Simulation summary

HfTiMn3SiH3 (space group P63mc), double counting: fixed, bands: r2scan, kelvin: 600
functional: r2SCAN+DMFT at 600 K with a fixed double counting, paramagnetic
paramagnet's gap by DMFT: 0.0 eV
paramagnet's largest lasting local moment along one axis by DMFT: 0.91 μB
largest instantaneous local moment along one axis by DMFT: 2.09 μB

CeCo3B2 (space group P6/mmm)
functional: DFT-r2SCAN
remark: metallic, and in good metals electrons carry most of the heat
bulk over shear modulus: 1.62
longitudinal sound speed: 6.58 km/s
transverse sound speed: 3.83 km/s
mean sound speed: 4.25 km/s
Debye temperature: 569 K
minimum lattice thermal conductivity: 1.6 W/(m K)
measured: Debye temperature 505 K (calorimetric, T^3 term of low-temperature specific heat)

Sc20Zr7N26 (space group R-3m, rhombohedral)
functional: DFT-r2SCAN
density: 5.06 g/cm³
energy above competing phases: 7 meV/atom
cohesive energy: 6.74 eV/atom
states at Fermi level: 0.17 per eV per atom

K3BrCl2 (space group P-3m1, trigonal)
functional: DFT-r2SCAN
net magnetic moment: 0.00 μB/atom

Y4AlSe3 (space group Pm-3m, cubic)
functional: r2SCAN with the coupling to phonons
Sommerfeld coefficient γ in r2SCAN, with any correction for spin-orbit coupling: 5.84 mJ/(mol K²)

MoS2 (space group P-6m2)
functional: r2SCAN+rVV10
distance to the next valence band: 0.14 eV

AgIn2AsS2 (space group I-4m2, tetragonal)
functional: DFT-PBEsol
remark: without LO-TO splitting
highest zone-center phonon frequency: 291 cm-1

Nb5N6 (space group P63/mcm, hexagonal), Co_i center
functional: DFT-r2SCAN
binding energy of one added Co atom: -1.58 eV
volume that one added Co atom takes up: 3.6 Å³
change of the cell's net moment with one Co atom added: 1.84 μB

LaIrP2 (space group R-3m)
functional: DFT-r2SCAN
electrons per atom (filled shells, La 5d): 2.2
electrons per atom (filled shells, La 4f): 0.3
band centre from the Fermi level (filled shells, La 4f): -2.03 eV
electrons per atom (filled shells, Ir 5d): 7.9
band centre from the Fermi level (filled shells, Ir 5d): -3.71 eV
electrons per atom (filled shells, P 3p): 3.5

NaCl-type ThGe(100) deposited on zircon-type ZrSiO4(110)
functional: r2SCAN+rVV10 with HSE06 band edges
remark: this method failed a lab check: a barrier's change between two metals on one substrate
electron barrier: 1.41 eV
hole barrier: 5.08 eV

F-43m AlP(110) on P21/m Bi2In4S9(001), fit 2
functional: r2SCAN+rVV10
work of separation: 1.27 J/m²
shortest distance across: 2.26 Å
interface dipole: 0.139 eV

ZnCdSn3O8 (space group Cm, monoclinic), [010] axis strained uniaxially by +1%
functional: DFT-PBEsol
lowest optical phonon at the zone centre (negative if imaginary): 94.76 cm⁻¹

Ca3LaP3 (space group P213), at 300 K
functional: DFT-r2SCAN
cubic forces at classical thermal displacements percent of harmonic: 16
four phonon percent of heat carrying phonons scattering: 6
tunnelling percent of conductivity: 14

A15 Zr3Sn (space group Pm-3n, cubic)
functional: DFT-r2SCAN
nearest neighbours (Zr–Zr): 2.82 Å
nearest neighbours (Zr–Sn): 3.15 Å

NbO contact on Ga2AsP(110)
functional: r2SCAN with HSE06 band edges
remark: this method failed its lab check
electron barrier: 0.97 eV
hole barrier: 0.84 eV

RbRuH2Cl8 (space group P-1, triclinic)
functional: r2SCAN+rVV10
mean Bader basin volume (Rb): 27.3 Å³
mean Bader basin volume (Ru): 11.8 Å³
mean Bader basin volume (H): 3.4 Å³
mean Bader basin volume (Cl): 28.8 Å³